According to r2SCAN's bands with HSE06's correction to the gap (with spin-orbit coupling), double perovskite Ba2ScTaO6 (space group Fm-3m, cubic) (temperature: 300, carriers: electrons, doping: 19) has a calculated band gap in the presence of spin-orbit coupling of 4.63 eV. When it is measured, the band gap is 4.66 eV (powder, diffuse reflectance).